{"formula": "Cu2H4C5SNCl (Pc, 28 atoms per cell, 298 K, diffraction)", "source": "measured", "cell volume V [Å³]": 351.5}
{"formula": "BaSnO3 (Pm-3m, Z = 1, powder X-ray diffraction)", "source": "measured", "cell volume V [Å³]": 69.81}
{"formula": "AlTh2H4 (AlTh2H4 type, I4/mcm, 28 atoms per cell)", "source": "measured", "cell volume V [Å³]": 380.4}
{"formula": "BaTiO3 (tetragonal perovskite, P4mm, Z = 1)", "source": "measured", "cell volume V [Å³]": 64.25}
{"formula": "TaSi2 (C40, P6222, 9 atoms per cell)", "source": "measured", "cell volume V [Å³]": 129.8}
{"formula": "RbCO2 (Pbam, 16 atoms per cell, diffraction)", "source": "measured", "cell volume V [Å³]": 257.4}
{"formula": "CdS2 (pyrite, Pa-3, 12 atoms per cell)", "source": "measured", "cell volume V [Å³]": 250.4}
{"formula": "GeLiPr (modified Fe2P type, P-62m, Z = 3)", "source": "measured", "cell volume V [Å³]": 202.7}